## Sc5P3 [P63/mcm]
r2SCAN results
EFG tensor eigenvalue V_zz for P: 2.04 ×10²¹ V/m²
quadrupole asymmetry parameter for phosphorus: 0.17

## chromium(III) tantalate (CrTaO4) [I41md, No. 109]
HSE06 results
largest unsigned sphere-projected magnetic moment among chromium sites: 2.46 μB

## ZrNbNi3Si [R3m, No. 160]
r2SCAN results
volume per atom: 13.5 A^3/atom

## PdPt6Sb [P4/mmm, No. 123]
r2SCAN results
volume per atom: 15.8 A^3/atom

## Cu3In [I4/mmm, No. 139]
r2SCAN results
volume per atom: 13.8 A^3/atom

## junction between Al0.25Ga0.75As0.625Sb0.375 and In0.3125Al0.6875As0.8125Sb0.1875 grown on InP(001)
HSE06+SOC results
conduction band offset ΔE_c (positive if lower in the first layer): 0.168 eV
valence band offset ΔE_v (positive if lower in the second layer): 0.347 eV
theoretical bandgap of the first layer: 0.985 eV
theoretical bandgap of the second layer: 1.501 eV

## diindium pentatelluride (In2Te5) [C2/m, No. 12]
HSE06 with spin-orbit coupling results
E_g,dir − E_g (HSE06+SOC): 0.28 eV
decrease in the HSE06 bandgap on including SOC: 0.02 eV

## Zr2Au2In (2 0 1) surface [P4/mbm, No. 127], terminated by Au over Zr
r2SCAN results
surface energy: 1.39 J/m²

## Zn2SnF6 [P-31m]
r2SCAN results
average QTAIM atomic volume of Zn: 8.6 Å3
average QTAIM atomic volume of Sn: 20.1 Å3
average QTAIM atomic volume of F: 14.7 Å3

## LaRhSiN [P4/nmm, No. 129]
r2SCAN results
formation energy per atom: -1.41 eV per atom

## monoclinic zirconium oxide, Ca_{Zr}-Ca_{Zr} associate
r2SCAN results
remark: the host may rearrange around Ca_Zr–Ca_Zr(-1); the host may rearrange around Ca_Zr–Ca_Zr(-2)
(-/2-) charge transition level above the VBM: 0.47 eV

## MgS0.125Se0.875/MgSe on MgS0.125Se0.875(001)
HSE06+SOC results
conduction band offset ΔE_c (positive if lower in the first layer): -0.00168 eV
valence band offset ΔE_v (positive if lower in the second layer): -0.0433 eV
theoretical bandgap of the first layer: 3.57 eV
theoretical bandgap of the second layer: 3.53 eV

## kesterite CZGeS
revPBE results
lattice parameter along the a axis: 5.410 Å
c-axis lattice parameter: 10.734 Å
measured: a = 5.342, c = 10.51 Å (X-ray diffraction)

## NbW2S4Te2 [Cm, No. 8]
HSE06 results
D(E) averaged from about 0.2 eV below to about 0.2 eV above E_F: 0.263 states/eV per atom

## Zr3Nb2Sn2Si [P63/mmc]
r2SCAN results
shear modulus μ: 63 GPa
elastic modulus: 164 GPa

## La2TiVS6 [P21/c, No. 14]
r2SCAN results
convex hull distance ΔE_hull: 0.0 meV per atom
cohesive energy per atom: 5.49 eV per atom
mass per unit volume: 4.47 g/cm^3